With r2SCAN with HSE06 band edges, we obtain for Mg_Zn in zinkosite (ZnSO4) (at the chemical potential limit most favorable to the defect) (remark: By its imaginary polar vibration the perfect crystal would distort at 0 K, and these numbers are for the undistorted form) a formation energy for EF in the middle of the band gap of -0.07 eV.

With r2SCAN, we obtain for Ga2AlN2Sb (space group P3m1) a wavenumber of the lowest-lying optical phonon at the Brillouin zone centre (negative if imaginary) of 42.04 1/cm.

When La2Zr2O7 (Fd-3m) is measured, the thermal conductivity is 2.14 W/(m K) (polycrystal, 95.5% dense, 295 K, laser flash). When La2Zr2O7 (pyrochlore, Fd-3m) is measured, the thermal conductivity is 1.56 W/(m K). With r2SCAN, we obtain for La2Zr2O7 (space group C2/m) (at 300 K) a κph ∥ a of 5.4 W m⁻¹ K⁻¹, a κL along b of 4.5 W m⁻¹ K⁻¹ and a κL along c of 5.0 W m⁻¹ K⁻¹.

Calculations on H_O (site 2 of 3) in CaSeO3 (space group P2_1/c) (site fraction 1/24) with HSE06 yield a lattice parameter a of 6.431 Å, a cell parameter along the b axis of 6.825 Å, a unit cell dimension c of 8.179 Å, an average distance from the impurity site to its closest neighbour of 2.097 Å and a relative change in mean atomic volume of 0.036 %.